Computed values

r2SCAN gives AuScZr₂ [P4mm] a nearest-neighbour bond length d(Sc–Au) of 2.89 Å, a nearest-neighbour bond length d(Zr–Au) of 3.01 Å and a nearest-neighbour spacing d(Zr–Zr) of 3.16 Å.

LDA predicts that Cd₂MgSeTe₂ [Immm] has a N(E) within ~0.2 eV of EF of 0.313 states/eV per atom.

r2SCAN+rVV10 predicts that Sr3Rh4Bi4 [I-43m] has a calculated band gap with SOC of 0.00 eV.

r2SCAN with HSE06 band edges predicts that a Ba monovacancy (V_Ba) in Ba₂CaO₆W [I4/m] (remark: further charges may be stable) has a PL FWHM (300 K, electron capture, initial charge -1) of 0.71 eV.

r2SCAN + SOC gives CB electrons in Ba₂CaSnTe₄ [P2/m] a thermoelectric power (TEP) at 600 K with doping of 1e+18 per cubic centimetre of -591 μV/K, a thermoelectric power (TEP) at 600 K with doping of 1e+19 per cubic centimetre of -394 μV/K, a thermoelectric power (TEP) at 600 K with doping of 1e+20 per cubic centimetre of -205 μV/K and a thermoelectric power (TEP) at 600 K with doping of 1e+21 per cubic centimetre of -71 μV/K.

r2SCAN gives La₂Pt [Pnma] an ε″ (interband, 0.5 eV) of 82, an ε″ (interband, 0.75 eV) of 55, an ε″ (interband, 1 eV) of 27, an ε″ (interband, 1.25 eV) of 26, an ε″ (interband, 1.5 eV) of 28 and an ε″ (interband, 2 eV) of 18.

BEEF-vdW predicts that BeMgZn2Te4 [P-42m] has an atomic volume of 29.4 Å³ per atom.

r2SCAN predicts that AgCaGaLa [F4̄3m] has a shear modulus of elasticity of 21.7 GPa, an elastic modulus (E) of 57.0 GPa, a lateral contraction ratio ν of 0.31, a density ρ of 5.67 g/cm³, a bulk modulus B of 50.7 GPa and a universal elastic anisotropy index of 1.2.

r2SCAN + SOC predicts that hole transport in AgCr₂O₈Y [I4̄] (remark: The undoped crystal's own electrons and holes change the coefficient by 10 μV/K or more up to 10¹⁸ per cm³ at 900 K, and the second set's often at heavier doping and lower temperature too. Those values hang on the gap, and on giving electrons and holes the same relaxation time. r2SCAN usually makes a gap too narrow. HSE06 gives these bands a gap of 2.37 eV; The holes are so heavy that they may hop rather than move in bands, which the calculation assumes) has a thermoelectric power (TEP) at 300 K with doping of 1e+18 per cubic centimetre of 757 μV/K, a thermoelectric power (TEP) at 300 K with doping of 1e+19 per cubic centimetre of 559 μV/K, a thermoelectric power (TEP) at 300 K with doping of 1e+20 per cubic centimetre of 361 μV/K and a thermoelectric power (TEP) at 300 K with doping of 1e+21 per cubic centimetre of 169 μV/K.

r2SCAN predicts that Al₂MgS₆Te [C2/c] has a 3p-projected electron count per Al site in the occupied bands of 1.6, a 5s-projected electron count per Te site in the occupied bands of 1.9, a band center ε_5s − E_VBM of occupied Te states of -11.48 eV, a 5p-projected electron count per Te site in the occupied bands of 3.0, a 3p-projected electron count per S site in the occupied bands of 4.8 and a band center ε_3p − E_VBM of occupied S states of -2.41 eV.

r2SCAN predicts that AlBaCuPd [R3m] has a magnitude of the Pd quadrupole coupling constant of 157 MHz, a highest Pd NQR frequency of 47.2 MHz, a copper electric field gradient (Vzz) of 6.30 ×10²¹ V/m², a Cu-site field-gradient asymmetry parameter of 0.00, a magnitude of the Cu quadrupole coupling constant of 33.5 MHz and a highest Cu NQR frequency of 16.8 MHz.

PET-OMAD-S (machine-learned potential) gives Al₄AsNP₂ [Pm] a Debye characteristic temperature from elastic data of 508.3 K.

PET-MAD-S 1.6 (machine-learned potential) gives CdHg₄Se₂Te₃ [I4̄m2] a frequency of the lowest Γ-point optical mode (negative values denote imaginary frequencies) of 16.76 cm⁻¹.

r2SCAN predicts that Hf₄HgPd [P4/mmm] has a calculated bandgap of 0.00 eV.

r2SCAN predicts that CuIn₃Zr₄ [P4/mmm] (keeping the Zr₄AuIn₃ lattice) has an elastic stiffness constant C33 of 139.7 GPa, an elastic stiffness constant C44 of 55.61 GPa, an isotropic Poisson ratio (VRH) of 0.285, a longitudinal wave velocity of the polycrystalline aggregate of 4.512 km s⁻¹, an isotropic aggregate VS of 2.474 km s⁻¹ and a Debye characteristic temperature from elastic data of 296.2 K.

HSEsol+SOC gives Co₂NbTi₈V [I4/mmm] (+3% biaxial strain parallel to (001), zero out-of-plane strain) (remark: doubtful: the cells may be in different spin or electronic states, so their differences needn't come from the stated change) a N(E) within ~0.4 eV of EF of 1.134 states/eV per atom.

r2SCAN+rVV10 predicts that Ag₂AsSSe₂ [Cmc2₁] has a reflectance (λ = 450 nm) of 34 %, a reflectance (λ = 550 nm) of 24 %, a reflectance (λ = 633 nm) of 20 % and a reflectance (λ = 650 nm) of 19 %.

Experiment gives Cr2Ta (P63/mmc) a volume of 14.11 Å³/atom (diffraction). PBEsol gives Cr₂Ta [Fd3̄m] an atomic volume of 13.5 Å³ per atom.

r2SCAN+rVV10 predicts that AlGaMgSeTe₃ [P1] has a single-crystal elastic constant C44 of 27.7 GPa, a single-crystal elastic constant C55 of 27.7 GPa, a single-crystal elastic constant C66 of 22.8 GPa, a single-crystal elastic constant C14 of 1.1 GPa, a single-crystal elastic constant C15 of -3.7 GPa and a single-crystal elastic constant C16 of 3.1 GPa.

r2SCAN+U gives CaLaCuGaO5 [Cm] a ΔEf of -2.58 eV per atom.

r2SCAN+rVV10 shifted to the HSE06 gap gives C₁₄H₁₆N₂O₃S [Pc] a refractive index n (λ → ∞) of 1.84, a high-frequency dielectric constant ε∞ of 3.37, a real part of the complex refractive index at 589 nm of 1.96, a long-wavelength birefringence of 0.500, a birefringence at 589 nm of 0.737 and a photon energy at which the direct absorption coefficient reaches 1 μm⁻¹ of 3.22 eV.

r2SCAN predicts that Ni₈Sn [I4/mmm] has a N(EF) of 1.03 per eV per atom.

WC predicts that CaZnSi [C2/m] has a N(E) within ~0.2 eV of EF of 0.290 states/eV per atom.

r2SCAN+rVV10 with HSE06 band edges predicts that Pd₂B(101) on top of SnO(001) (remark: this method failed a lab check: a barrier's change between two metals on one substrate) has an n-SBH of -0.30 eV and a p-SBH of 0.55 eV.